DFT results

CaCuPtSi2 (No. 119), +2.4% biaxial strain parallel to (001), zero out-of-plane strain; DFT-PBEsol; lowest q = 0 optical phonon frequency ν_opt (minus sign if imaginary) 75.83 1/cm
CdBe2Se3 (No. 43), Be self-interstitial; r2SCAN with HSE06 band edges; (+2/+1) CTL above the VBM 2.39 eV; (+2/+1) CTL below the CBM 0.95 eV; (+1/0) CTL above the VBM 2.45 eV; (+1/0) CTL below the CBM 0.89 eV; (0/−1) CTL above the VBM 2.56 eV; (0/−1) CTL below the CBM 0.78 eV
TbOsB2 (No. 62); anisotropic Eliashberg theory in r2SCAN; Tc within anisotropic Migdal-Eliashberg theory at the r2SCAN level 3.8 K
Cs3RbCu2F9 (No. 164); DFT-r2SCAN; magnitude of the Cu quadrupole coupling constant 71.1 MHz; max. NQR freq. (Cu) 35.6 MHz
Ti3MoRu3Co (No. 99); DFT-HSE06; calculated band gap 0.00 eV
InGaMo2O8 (No. 164); DFT-PBEsol; lowest q = 0 optical phonon frequency ν_opt (minus sign if imaginary) 20.49 1/cm; average electronic part of the relative permittivity 3.801; mean long-wavelength refractive index 1.950; birefringence Δn (n_e − n_o) -0.110
NaHgAlCl6 (No. 5); r2SCAN + SOC; electronic band gap at the r2SCAN+SOC level 3.86 eV
Y5In2As (No. 140); DFT-r2SCAN; unscreened Drude ħω_p 1.87 eV; minimum Drude plasma frequency over polarization directions 1.81 eV; lowest bulk plasmon energy 13.24 eV; Q_LSP (−ε′/ε″) at 633 nm 0.17; solar absorptance at zero transmittance 49 %; T_vis of a 10 nm film 33 %
tetradymite-type Sb2SeTe2 (R-3m); sX-LDA (remark: doubtful: the gap is so narrow that the bands may be crossed or inverted); calculated minimum direct energy gap 0.035 eV [observed: band gap = 0.34 eV (296 K, optical transmission)]
Fe14NiIr (No. 65), 193Ir Mössbauer spectroscopy; DFT-r2SCAN; Ir Mössbauer shift δ (w.r.t. Ir metal) 1.10 mm/s
aluminum tantalate (AlTaO4) (No. 30), CB electrons; r2SCAN + SOC (remark: The electrons are so heavy that they may hop rather than move in bands, which the calculation assumes); highest power factor normalised by the relaxation time at 300 K 16 ×10¹⁰ W/(m K² s); highest power factor normalised by the relaxation time at 600 K 19 ×10¹⁰ W/(m K² s); highest power factor normalised by the relaxation time at 900 K 18 ×10¹⁰ W/(m K² s)
pseudobrookite magnesium dititanate; r2SCANh; formation energy -3.31 eV per atom [observed: formation enthalpy = -2509 kJ/mol (298 K, NIST-JANAF thermochemical tables)]
Mg2SnSiN4 (No. 82); DFT-r2SCAN; Debye temperature from elastic wave velocities 637.9 K
YPd3Zn9 (No. 12); DFT-r2SCAN; reflectance at 450 nm 52 %; reflectance at 550 nm 66 %; reflectance at 633 nm 73 %; reflectance at 650 nm 74 %
NaPd2PtSi2 (Imm2); DFT-r2SCAN; unscreened Drude ħω_p 3.29 eV; minimum Drude plasma frequency over polarization directions 3.19 eV; lowest bulk plasmon energy 16.79 eV; Q_LSP (−ε′/ε″) at 633 nm 0.27; solar absorptance at zero transmittance 46 %; T_vis of a 10 nm film 33 %
Au2InGa (No. 11); r2SCAN+rVV10; incompressibility 99 GPa